Crystal	Symmetry	System	Functional	Remark	Result	measured
Rb3KZn2Pb2	Pm	-2.25% biaxial strain in the (001) plane	CAM-B3LYP	-	calculated bandgap energy 2.56 eV	-
NbRh5	-	(100) surface slab, around 8 angstroms thick, outermost niobium swapped out for tantalum	DFT-HSE06	-	work function φ 4.85 eV	-
ammonium chloride	#215	-	BLYP	-	C33 39.9 GPa; C44 6.4 GPa; C66 6.4 GPa	-
CoSi2(111) with an Ir4Si5(10-1) overlayer	-	-	r²SCAN+rVV10	-	work of separation per unit area 2.90 J m⁻²; closest atomic contact across the interface 2.32 angstrom; V_CPD -0.670 eV	-
manganese carbonate	#13	temperature: 600 K	r²SCAN+U	-	cutoff frequency for 50% of the phonon heat transport in 100 nm grains 83 cm^-1; cutoff frequency for 90% of the phonon heat transport in 100 nm grains 268 cm^-1	-
YAsP4	#11	-	r²SCAN shifted to the HSE06 gap	-	calculated absorption onset relative to the band gap 0.52 eV; photon energy at which the direct absorption coefficient reaches 10 μm⁻¹ 2.22 eV; coefficient of direct absorption for 589 nm light 7.9 per μm; ideal solar cell efficiency for a 0.5 μm thick absorber with direct absorption only 15.9 %	-
Ti3B2O	#12	-	TM	-	density of states N(E) averaged over approximately EF ± 0.4 eV 0.288 states/eV per atom	-
MnNb12O11	I4/mmm	double counting: following, bands: pbesol, kelvin: 600	PBEsol+DMFT at 600 K	-	percentage of magnetic-ion-derived states at the poorer edge of the DMFT gap Eg, reported as 0 if Eg is zero or set by a wide band 0.00 %	-
Co6Ge2B	#38	-	DFT-r2SCAN	-	Drude plasma energy ħΩ_p 2.15 eV; Fermi velocity vF (rms) 1.81 ×10⁵ m/s; ρλ 21.3 ×10⁻¹⁶ Ω m²; minimum plasma frequency 0.99 eV; maximum plasma frequency 3.39 eV; resistivity scaling figure of merit ρλ for the best axis 8.89 ×10⁻¹⁶ Ω m²	-
digallium pentatelluride	#36	-	HSE06+D3(BJ)	-	calculated Eg^dir 1.245 eV	Ga2Te5 (I4/m): smallest direct gap 1.36 eV (film, optical absorption corrected for scattering)
BaTaNbO6	#8	+1.5% strain along [001], no Poisson relaxation	HSE06+BSE	-	EB of the lowest-lying direct exciton 1.169 eV; lowest bright exciton energy 4.404 eV; real part of the complex refractive index at 589 nm with excitonic effects 2.067	-
IBr4	#1	-	r²SCAN+rVV10	-	mean Bader charge on iodine atoms 0.54 e; mean Bader charge on bromine atoms -0.13 e	-
amorphous Ga41In32Zn27 oxide	-	-	r²SCAN+rVV10	a learned potential made the glass	ion-clamped dielectric constant 3.96; static relative permittivity 14.1	-
NbPtB (110) surface	#63	outermost layer Nb, subsurface Nb and, on the other side, outermost layer Pt, subsurface B	DFT-r2SCAN	-	mean surface excess energy per unit area 2.98 J m⁻²; mean tensile surface stress τ (in-plane average) 2.7 N/m	-
Zn2Ti3O8	#12	negative charge carriers (e⁻)	r²SCAN + spin-orbit coupling	-	600 K Seebeck coefficient when doped to 1e+18 carriers per cubic centimeter -676 μV K⁻¹; 600 K Seebeck coefficient when doped to 1e+19 carriers per cubic centimeter -478 μV K⁻¹; 600 K Seebeck coefficient when doped to 1e+20 carriers per cubic centimeter -285 μV K⁻¹; 600 K Seebeck coefficient when doped to 1e+21 carriers per cubic centimeter -125 μV K⁻¹	-
Y2PtCu	#38	-	DFT-r2SCAN	-	mean atomic volume 21.9 A^3/atom	-
LiNpO2(AsO4)	#2	-	r²SCAN+U	-	mean atomic volume 14.3 A^3/atom	-
CrUI6	#12	-	r²SCAN+U+rVV10	-	hole band mass in a direction inclined at 10° to [001] 0.70 m0; mh* (∥ b) 1.8 m0; valence-band hole effective mass at an angle of 10° to the reciprocal axis a* 16 m0	-
palladium thiophosphate	#164	-	r²SCAN+rVV10	-	G-modulus 10.7 GPa; elastic modulus (E) 27.1 GPa; Poisson's ratio σ 0.26; ρ 3.57 g/cc; bulk modulus (K) 18.8 GPa; universal anisotropy index (5G_V/GR + KV/KR − 6) 0.62	bulk modulus 17 GPa (powder, synchrotron XRD in a diamond anvil cell)
Na5EuTaAs4	#9	-	r²SCAN+rVV10	-	E_form -0.76 eV per atom	-
LaYScAlO6	R3	-	DFT-PBEsol	-	lowest optical phonon frequency at Γ (imaginary shown as negative) 114.2 cm^-1; ⟨ε∞⟩ 4.715; long-wavelength index of refraction (isotropic average) 2.171; refractive index difference ne − no -0.098	-
CoAl12	#204	-	DFT-r2SCAN	-	E_form -0.05 eV per atom	-
LaMgCu	#51	-	DFT-r2SCAN	-	PDOS(EF) of lanthanum 5d orbitals per eV per atom of La 1.54; PDOS(EF) of lanthanum 4f orbitals per eV per atom of La 0.16; PDOS(EF) of copper 3d orbitals per eV per atom of Cu 0.080	-
Sr2LuSbO6	#148	-	DFT-r2SCAN	-	calculated direct band gap 4.64 eV; calculated E_gap with SO coupling 4.25 eV	-